- sphalerite zinc telluride, (110) biaxial strain, ε = -1.5%: bond-order (force field) volume 27 A^3/atom; vs experiment: unstrained ZnTe (F-43m): volume 28.22 Å³/atom (diffraction)
- cadmium indium gallium telluride (CdInGaTe4) (I-4, tetragonal): DFT (PBEsol) (remark: doubtful) mean electronic dielectric constant ε∞ 10.89, orientationally averaged refractive index in the long-wavelength limit 3.300
- Ti2Nd3N5Cl2 (I4/mmm, tetragonal): a learned potential, on a structure that the potential relaxed and DFT didn't volume of the MLFF-optimized structure without DFT optimization 15.06 A^3/atom, E_f (MLIP energy and geometry, not DFT-relaxed) -1.883 eV per atom, ML-potential decomposition energy (negative if stable, structure relaxed by the potential and not by DFT) -33 meV per atom
- galena (lead sulfide) (Fm-3m, cubic), (110) slab, 6.4 Å thick film: revPBE (remark: doubtful: it includes the strain energy of another functional's geometry) specific surface energy 0.5 J/m^2
- CdH2O2 (P-3m1): GLLB-SC computed bandgap 3.9 eV; vs experiment: CdH2O2 (P-3m1): band gap 4.45 eV (nanostructure, 40 nm, optical absorption)
- rutile TiO2 (P42/mnm): DD-RSH-CAM computed bandgap 4.0 eV; vs experiment: band gap 3.0 eV (rutile, direct)
- tantalum antimonide (Ta3Sb) (Pm-3n, cubic): r2SCAN meta-GGA (remark: without LO-TO splitting) highest optical phonon frequency at Γ 215 cm-1
- cobalt beryllium silicide (CoBeSi) (Fdd2, orthorhombic): r2SCAN meta-GGA volume 10 A^3/atom
- Ge2P2Te (P-3m1, trigonal), nanosheet, 2 ML: DFT (PBEsol) WF 5.2 eV
- Mg-Zr compound MgZr3 (Pm-3m, cubic): r2SCAN meta-GGA D_calc 5.51 g/cm³, crystal binding energy relative to isolated atoms 4.65 eV per atom, total DOS at the Fermi energy 0.96 per eV per atom
- Li4TeO5 (I4/m, tetragonal): r²SCAN+rVV10 D_calc 4.36 g/cm³, E_compound − E_competing phases 22 meV per atom, crystal binding energy relative to isolated atoms 4.26 eV per atom
- magnesium molybdenum nitride (MgMoN2) (P63/mmc, hexagonal), P = 4 GPa: PET-OMat-S (machine-learned potential) volume 10 A^3/atom; vs experiment: MgMoN2 (P63/mmc) at ambient pressure: volume 9.68 Å³/atom (298 K, diffraction)
- FeSi-type RuGe: B3LYP (remark: doubtful: the step to a band edge, which was taken from another method's bands, may not hold here) computed smallest direct gap 1.071 eV; vs experiment: band gap 0.15 eV (B20 cubic, ceramic, electrical resistivity)
- Ba2KNPo (Cmcm, orthorhombic): r2SCAN meta-GGA computed min. direct gap 1.30 eV
- B2NP (P-4m2, tetragonal): DFT (PBEsol) Hill-averaged shear modulus GH 214.5 GPa, VRH Young's modulus 491.6 GPa, elastic constant C11 515.6 GPa, elastic constant C12 39.74 GPa, elastic constant C13 118.2 GPa
- lanthanum indium iodide (LaIn2I5) (P21/m, monoclinic): r²SCAN+rVV10 (remark: or more) heaviest principal electron mass 50 m₀
- potassium platinum lead sulfide (KPt3PbS2) (R-3m, rhombohedral): DFT (PBEsol) D_calc 9.85 g/cm³, total DOS at the Fermi energy 0.57 per eV per atom
- hafnium niobium boride (HfNb3B8) (P6/mmm, hexagonal): PET-OMAD-S (machine-learned potential) Hill-averaged shear modulus GH 192.4 GPa, VRH Young's modulus 461.3 GPa, elastic constant C11 544.9 GPa, elastic constant C12 90.61 GPa, elastic constant C13 176.8 GPa, elastic constant C33 341.6 GPa
- cesium barium vanadium fluoride (Cs2Ba2V3F12) (P-3m1, trigonal): r²SCAN+U volume 16 A^3/atom
- ordered Hf0.5Zr0.5Fe2 (F-43m, cubic), transition: Curie: PBE force theorem, mean field mean-field TC from force-theorem exchange parameters 1285 K
- hafnium tungsten silicide (HfW2Si6) (C2/m, monoclinic): r2SCAN meta-GGA mean Hf-site bond distance (CN = 10) 2.748 Å
- layered RhLiO2: PET-OMAD-S (machine-learned potential) volume 9 A^3/atom
- NiAsP (Cc, monoclinic): r²SCAN+rVV10 magnetic moment per atom 0.0 μ_B/atom
- titanium vanadium nitride (TiVN2) (R-3m, rhombohedral): WC (remark: doubtful: it includes the strain energy of another functional's geometry) formation energy from the elements -1.5 eV per atom